At the r2SCAN with HSE06 band edges level, Ca on Ge(001) shows an n-type Schottky barrier height of 0.23 eV and a p-type Schottky barrier height of 0.43 eV.
According to GFN1-xTB (tight binding), W2ZrS2Se4 (space group P3m1) (remark: doubtful: it relaxed to a cell whose proportions differ from the given one's by over 8%) has an atomic volume of 20.2 Å³ per atom.
According to r²SCAN, CaMgP₂O₇ (space group P1̄) (T = 600 K) has a phonon thermal conductivity of 1.6 W/m-K, a lattice thermal conductivity without isotope scattering of 1.6 W/m-K, a polycrystalline lattice thermal conductivity (100 nm grain size) of 1.5 W/m-K, a lattice thermal diffusivity αL of 0.52 mm²/s, an isochoric heat capacity per unit volume of 3.11 MJ/(m³ K) and a heat-capacity-weighted anharmonic linewidth-to-frequency ratio in percent of 6.5.
At the r²SCAN level, Sr8Ir2In (space group C2/m) shows a calculated energy gap of 0.00 eV.
According to r2SCAN+D3(BJ), a 2D form of AgC₄N₃ (space group Ima2) (number of layers: 2) has a cleavage energy of 0.31 J m⁻².
According to r²SCAN, TaTiC (space group P31m) has a N(E) within ~0.2 eV of EF of 0.656 states/eV per atom.
According to r2SCAN+rVV10, SrAg₈Te₆ (space group R3̄) has a formation enthalpy of -0.27 eV/atom.
According to dielectric-dependent PBE0, Nb₀.₈Hf₀.₂O₂.₄ deposited on GaN (remark: a learned potential made the glass) has a calculated insulator bandgap Eg of 5.139 eV.
At the r2SCAN+SOC level, ZrZnAl2 (space group P4/mmm) shows an atomic volume of 16.7 Å³ per atom.
According to r²SCAN, Ca₅Ir (space group Pnma) has an iridium 5d occupation number per atom of 8.9 and a centre of gravity of the occupied Ir 5d states with respect to the Fermi energy of -2.04 eV.
According to r²SCAN, NbCo2Ni (space group R-3m) has a shortest Co–Co distance of 2.43 Å, a shortest Co–Ni distance of 2.52 Å, a shortest Nb–Co distance of 2.52 Å and a shortest Nb–Ni distance of 2.57 Å.
According to r²SCAN, Mg₅PdGa₄ (space group P4/mmm) has a reflectance (λ = 450 nm) of 59 %, a reflectance (λ = 550 nm) of 83 %, a reflectance (λ = 633 nm) of 91 % and a reflectance (λ = 650 nm) of 91 %.
At the r²SCAN level, ZrReSi (space group P6̄2m) shows a shear modulus μ of 139 GPa and an elastic modulus of 345 GPa.
At the r²SCAN level, NbNiSn (space group P6₃/mmc) shows a reflectance (λ = 450 nm) of 43 %, a reflectance (λ = 550 nm) of 48 %, a reflectance (λ = 633 nm) of 50 % and a reflectance (λ = 650 nm) of 50 %.
At the GGA-PBEsol level, GaBPAs (space group R3m) shows an isotropic aggregate VS of 4.012 km/s and an elastic-constant Debye temperature TD of 515.6 K.
At the r²SCAN level, LuF3 (space group Pm-3m) shows an electric field gradient (EFG) Vzz at lutetium nuclei of 0.00 ×10²¹ V/m², an electric field gradient (EFG) Vzz at fluorine nuclei of 4.56 ×10²¹ V/m² and an electric field gradient asymmetry η at the fluorine nucleus of 0.00.
At the MACE-MPA-0+D3(BJ) (machine-learned potential) level, YAgSeTe (space group R3̄m) shows a lowest optical-branch frequency at the BZ center (negative for an imaginary mode) of 40.51 cm⁻¹.
According to HSE06, Os_Zr in a-Zr₃₃.₃₃O₆₆.₆₇ (remark: this method missed its lab check; a learned potential made the glass) has a standard deviation over sites of the vertical charge transition level above the VBM, charge -1 to -2 of 0.28 eV and a standard deviation over sites of the vertical charge transition level above the VBM, charge -2 to -1 of 0.22 eV.
According to LDA, TiIr₂ (space group Cmcm) has a N(E) within ~0.2 eV of EF of 1.004 states/eV per atom.
At the r²SCAN level, CsTa(AsO₄)₂ (space group C2/m) shows an arsenic 4p occupation number per atom of 1.2, a VBM-referenced center of mass of the occupied As 4p partial DOS of -4.50 eV, an oxygen 2p occupation number per atom of 5.0 and a VBM-referenced center of mass of the occupied O 2p partial DOS of -2.25 eV.
At the r2SCAN+U level, Li₅CoF₈ (space group Cmmm) shows an atomic volume of 9.4 Å³ per atom.
At the HSE06 + SOC level, n-type carriers in Cu(C₄H₄N₂)(SCN) (space group P2₁) (remark: The electrons are so heavy that they may hop rather than move in bands, which the calculation assumes) shows a S at carrier concentration 1e+18 cm⁻³ and T = 600 K of -796 μV K⁻¹, a S at carrier concentration 1e+19 cm⁻³ and T = 600 K of -598 μV K⁻¹, a S at carrier concentration 1e+20 cm⁻³ and T = 600 K of -400 μV K⁻¹ and a S at carrier concentration 1e+21 cm⁻³ and T = 600 K of -200 μV K⁻¹.
At the r2SCAN+rVV10 shifted to the HSE06 gap level, CdIn2Se4 (space group P-42m) shows a no(589 nm) of 2.85 and a nc(589 nm) of 2.92.
At the r²SCAN level, RbSm₂CuS₄ (space group Cmcm) (T = 300 K) shows a phonon thermal conductivity of 2.7 W/m-K, a lattice thermal conductivity without isotope scattering of 2.7 W/m-K, a polycrystalline lattice thermal conductivity (100 nm grain size) of 1.9 W/m-K, a lattice thermal diffusivity αL of 1.7 mm²/s, an isochoric heat capacity per unit volume of 1.59 MJ/(m³ K) and a heat-capacity-weighted anharmonic linewidth-to-frequency ratio in percent of 2.1.
According to DD-RSH-CAM, Li_Sr in ordered Ba₀.₅Sr₀.₅O (space group R3̄m) has a (+1/0) CTL above the VBM of 1.80 eV, a (+1/0) CTL below the CBM of 3.57 eV, a (0/−1) CTL above the VBM of 1.90 eV and a (0/−1) CTL below the CBM of 3.47 eV.
According to r²SCAN, tetragonal LaOCl has an electron effective mass in the ab plane of 0.71 m_e and an electron effective mass along [001] of 1.2 m_e.
According to HSE06, a chemically disordered alloy of GeSnS (Ge content 75%) (space group Pnma) has a calculated energy gap of 1.66 eV. As measured, Ge0.75Sn0.25S (Pnma) has a band gap of 1.4 eV (nanostructure, diffuse reflectance).
At the r2SCAN+rVV10 level, C₁₂H₁₇NO₄ (space group C2/c) shows a mh* (3° from c*) of 12 m_e and a b-axis hole mass mh,b of 40 m_e.
According to r²SCAN, Nb₂Ru₂In (space group Cmcm) (remark: metallic, and in good metals electrons carry most of the heat) has a bulk-to-shear modulus ratio of 2.19, a compressional wave velocity of 5.75 km/s, a transverse sound velocity of 3.06 km/s, a mean sound speed of 3.42 km/s, a ΘD of 401 K and a minimum lattice contribution to the thermal conductivity of 1.0 W/m-K.
According to r²SCAN, Y2HfS5 (space group Pnma) (at 600 K) has a κL along a of 1.5 W/m-K, a phonon thermal conductivity along b of 2.0 W/m-K and a κL along c of 1.8 W/m-K.
At the r2SCAN+U level, Mn₃W(PO₄)₆ (space group R3) shows a manganese 3d occupation number per atom of 4.7, a VBM-referenced center of mass of the occupied Mn 3d partial DOS of -4.15 eV, a tungsten 5d occupation number per atom of 3.0, a VBM-referenced center of mass of the occupied W 5d partial DOS of -5.57 eV, a phosphorus 3p occupation number per atom of 1.0 and a VBM-referenced center of mass of the occupied P 3p partial DOS of -5.17 eV.
According to r²SCAN, Sc₂Pd₅Au (space group Pbam) has a bulk elastic modulus of 161 GPa.